Formula & Space group & System & Functional & Result & measured \\
\hline
NbTe3Br6 & P1 & - & r²SCAN+rVV10 & magnetic moment per atom 0.00 Bohr magnetons per atom & - \\
cubic cesium sodium lanthanum bromide & - & - & HSE06 & calculated band gap E_g 5.51 eV & - \\
Cs2PtHg & P-3m1 & - & r²SCAN+rVV10 & theoretical density 6.98 g/cm^3; E_coh 2.33 eV atom⁻¹; density of states at the Fermi level 0.347 per eV per atom & - \\
AgWF8 & P21/m & - & r²SCAN+U & theoretical density 4.56 g/cm^3; formation energy with respect to competing phases 62 meV per atom & - \\
SrMg2Si2O7 & Cmcm & - & HSE06 & calculated band gap E_g 6.01 eV & - \\
Li2OsZn3 & P-3m1 & - & r2SCAN & ΔH_f -0.09 eV atom⁻¹ & - \\
Sc5Y2N7 & R-3m & - & PET-MAD-S 1.6 (machine-learned potential) & min. optical phonon freq. at Γ (imag. as negative) 83.70 cm^-1 & - \\
LaRu3B2 & P6/mmm & - & r2SCAN & cell volume per atom 13.6 Å³ per atom & volume 13.63 Å³/atom (diffraction) \\
rock-salt tin monoarsenide & - & P = 3 GPa & optB88-vdW & cell volume per atom 24.3 Å³ per atom & - \\
antifluorite dipotassium sulfide & - & P = 4 GPa & GW (G0W0@PBE) & calculated band gap E_g 4.56 eV & - \\
Ti4NiBi2 & I4/mcm & - & r²SCAN+rVV10 & theoretical density 8.28 g/cm^3; E_coh 4.59 eV atom⁻¹; density of states at the Fermi level 0.57 per eV per atom & - \\
HfAu2Ga & Fm-3m & - & PET-OMAD-S (machine-learned potential) & cell volume per atom 17.5 Å³ per atom & - \\